Computed values

When Fe on Bi's site in LaBiO4 [C2/c] is calculated with r²SCAN with HSE06 band edges (remark: further charges may be stable), the transition level above valence band (+1/0) is 1.43 eV and the transition level below conduction band (+1/0) is 1.03 eV.

We ran DFT-r2SCAN on Pd_i migration in orthorhombic YF3 [Pnma] (orthorhombic, doubly positive, unpaired electrons: 2) (remark: If the spin changes on the way, to 0 unpaired electrons, the barrier in HSE06 could be as low as 1.63 eV) and found that its migration barrier (along [0 1 0]) is 1.78 eV and its upper bound on the migration barrier (in all three dimensions) is 2.15 eV.

We ran r²SCAN+U on GaMoF6 [R-3] and found that its Curie Weiss temperature is 0.79 K.

When monoclinic Rb2Ca2NpO6 [C2/m] is calculated with r²SCAN shifted to the HSE06 gap, the refractive index at long wavelengths is 1.77, the electronic permittivity is 3.13, the refractive index at 589 nm is 1.80, the birefringence at long wavelengths is 0.084, the birefringence at 589 nm is 0.091 and the Abbe number is 38.

When the (100) surface of Cu3PSe4 [Pmn21] (ending in Cu2Se2 over CuPSe2) is calculated with DFT-r2SCAN, the work function is 5.6 eV.

We ran DFT-HSE06 on cubic V6SnPb [Pm-3] and found that its lowest optical phonon at the zone centre (negative if imaginary) is 78.37 cm⁻¹.

When triclinic Cu(SCN)2 [P-1] is calculated with DFT-HSE06, the calculated least direct gap is 2.27 eV. In the lab, it shows a band gap of 1.3 eV (triclinic chain structure, powder, diffuse reflectance).

We ran r²SCAN+rVV10 on LiHg2Br5 [P1] and found that its energy above hull is 53 meV/atom, its cohesive energy is 2.10 eV/atom, its density is 5.76 g/cm³ and its formation energy with spin-orbit coupling is -0.785 eV/atom.

We ran DFT-PBEsol on monoclinic Al6AsP5 [Cm] (uniaxially strained by -2% along [001]) and found that its calculated smallest direct gap is 1.542 eV.

When orthorhombic CsNpTaO6 [Imma] is calculated with DFT-r2SCAN, the electron density of states mass is 3.4 m_e, the effective density of conduction states at 300 K is 1.6e+20 per cm³, the distance to the next conduction band of its spin is 0.00 eV, the hole density of states mass is 39 m_e, the effective density of valence states at 300 K is 6.1e+21 per cm³ and the distance to the next valence band of its spin is 0.00 eV.

When a free-standing 2D crystal of tetragonal UNI [P4/nmm] (layer count 2) is calculated with rVV10+SOC (remark: doubtful), the work function is 4.4 eV.

When tetragonal VCoPt2 [P4/mmm] is calculated with DFT-r2SCAN (remark: metallic, and in good metals electrons carry most of the heat), the bulk over shear modulus is 1.73, the longitudinal sound speed is 5.07 km/s, the transverse sound speed is 2.90 km/s, the mean sound speed is 3.22 km/s, the Debye temperature is 400 K and the minimum lattice thermal conductivity is 1.1 W/(m K).

When antifluorite Mg2Ge is calculated with DFT-r2SCAN, the nearest neighbours (Mg–Ge) is 2.76 Å.

We ran DFT-r2SCAN on amorphous Ge0.6Al0.4O1.1N0.47 on Si (remark: a learned potential made the glass; this method failed its lab check) and found that its insulator density is 3.638 g/cm³ and its insulator's optical permittivity is 3.116.

When hexagonal Hf2NbC3 [P63/mmc] is calculated with DFT-r2SCAN, the density is 10.96 g/cm³, the energy above competing phases is 168 meV/atom, the cohesive energy is 7.79 eV/atom and the states at Fermi level is 0.30 per eV per atom.

When monoclinic Ca2Sn2As3 [C2/m] is calculated with r²SCAN+rVV10, the daylight through a 10 nm film is 39 %, the width of hyperbolic range is 0.31 eV and the mean interband ε2 from 800 to 2500 nm is 4.4.

We ran DFT-r2SCAN on orthorhombic La3Ge4 [Immm] and found that its interband ε2 (3 eV) is 15 and its interband ε2 (5 eV) is 8.6.

We ran DFT-HSE06 on the Fe_In defect in a-O0.6In0.4 (averaged over sites) (remark: this method failed its lab check; a learned potential made the glass; often metastable) and found that its transition level above valence band (0/-1) is 2.96 eV and its transition level below conduction band (0/-1) is -0.85 eV.

When cubic Li2O [Fm-3m] is calculated with DFT-r2SCAN, the calculated band gap is 5.7 eV. In the lab, it shows a band gap of 8.0 eV (single crystal).

We ran r²SCAN with HSE06 band edges on the H_i defect in monoclinic Tm4O4(BO3)Cl [P21/c] (under the most favorable growth conditions for the defect) and found that its formation energy with Fermi level at valence band top (charge +1) is -1.57 eV and its formation energy with Fermi level at valence band top (charge -1) is 5.63 eV.

When Y2Pt8Sb [Amm2] is calculated with DFT-r2SCAN, the interband ε2 (0.5 eV) is 87, the interband ε2 (0.75 eV) is 57, the interband ε2 (1 eV) is 55, the interband ε2 (1.25 eV) is 40, the interband ε2 (1.5 eV) is 31 and the interband ε2 (2 eV) is 21.

We ran HSE06 + spin-orbit coupling on free carriers (electrons) in tetragonal Cu2HgSnS4 [I-42m] and found that its Seebeck coefficient at 900 K (doping 1e+18 per cm³) is -338 μV/K, its Seebeck coefficient at 900 K (doping 1e+19 per cm³) is -195 μV/K and its Seebeck coefficient at 900 K (doping 1e+20 per cm³) is -79 μV/K.

When monoclinic LiPO3 [P21/c] is calculated with DFT-r2SCAN, the elastic constant (C44) is 7.3 GPa, the elastic constant (C55) is 31.5 GPa, the elastic constant (C66) is 13.7 GPa, the elastic constant (C15) is -5.2 GPa, the elastic constant (C25) is -1.2 GPa and the elastic constant (C35) is -0.7 GPa.

We ran HSE06 + spin-orbit coupling on free carriers (electrons) in orthorhombic Ba6Mg7H26 [Immm] and found that its Seebeck coefficient at 600 K (doping 1e+18 per cm³) is -623 μV/K, its Seebeck coefficient at 600 K (doping 1e+19 per cm³) is -424 μV/K, its Seebeck coefficient at 600 K (doping 1e+20 per cm³) is -227 μV/K and its Seebeck coefficient at 600 K (doping 1e+21 per cm³) is -42 μV/K.